* MoTi3S6Se2 (space group C2/m): PET-MAD-S 1.6 (machine-learned potential) bulk elastic modulus 50 GPa
* rock-salt lanthanum monosulfide (space group Fm-3m): MS2 bulk elastic modulus 87 GPa; vs observed: bulk modulus = 83 GPa (fcc)
* Y2ScSi2 (space group P4/mbm): DFT-r2SCAN bulk elastic modulus 86 GPa
* Nb2VPt (space group P42/mmc): DFT-r2SCAN bulk elastic modulus 201 GPa
* YSc3Al2N6 (space group P2/m): DFT-PBEsol bulk elastic modulus 208 GPa
* ZrIn2 (space group Cmmm): DFT-r2SCAN bulk elastic modulus 90 GPa
* Y3Co3Zn (space group Cmcm): DFT-r2SCAN bulk elastic modulus 83 GPa
* Zr2Hg3In3 (space group Pmmm): r2SCAN+rVV10 bulk elastic modulus 99 GPa
* YB2C2 (space group I4/mcm): DFT-r2SCAN bulk elastic modulus 183 GPa; vs observed: YB2C2 (P4/mbm): bulk modulus = 116 GPa (polycrystal)
* Li2BaCd2Ge2 (space group R-3m): DFT-r2SCAN bulk elastic modulus 41 GPa
* VPd4Pt4 (space group I4/mmm): DFT-r2SCAN bulk elastic modulus 230 GPa
* CrNiRh6 (space group P4/mmm): DFT-r2SCAN bulk elastic modulus 242 GPa
* Si4P2S5 (space group P42/mcm): DFT-r2SCAN bulk elastic modulus 16 GPa
* ordered CdGeAs0.5P1.5 (space group C2): DFT-r2SCAN bulk elastic modulus 70 GPa
* RbMg4P3 (space group P4/mmm): DFT-PBEsol bulk elastic modulus 31 GPa
* Zr2Mn3Os (space group P63/mmc): DFT-r2SCAN bulk elastic modulus 129 GPa
* chalcopyrite copper gallium telluride: MS2 bulk elastic modulus 56 GPa; vs observed: bulk modulus = 44 GPa (chalcopyrite)
* Tl3RhO6 (space group R-3): DFT-r2SCAN bulk elastic modulus 131 GPa
* ZnZr6N3 (space group P21/m): DFT-r2SCAN bulk elastic modulus 149 GPa
* Mg3Al2Se6 (space group R3): r2SCAN+rVV10 bulk elastic modulus 38 GPa
* CaSc2Pt3 (space group P4/mmm): DFT-r2SCAN bulk elastic modulus 111 GPa
* hexagonal molybdenum phosphide: DFT-r2SCAN bulk elastic modulus 229 GPa; vs observed: bulk modulus = 213 GPa (WC-type hexagonal, powder, 300 K, high-pressure synchrotron XRD)
* Ti2IrRhCo2Al2 (space group P-4m2): PET-OMat-S (machine-learned potential) bulk elastic modulus 187 GPa
* Y3Mg7Ru (space group P63/mmc): DFT-r2SCAN bulk elastic modulus 44 GPa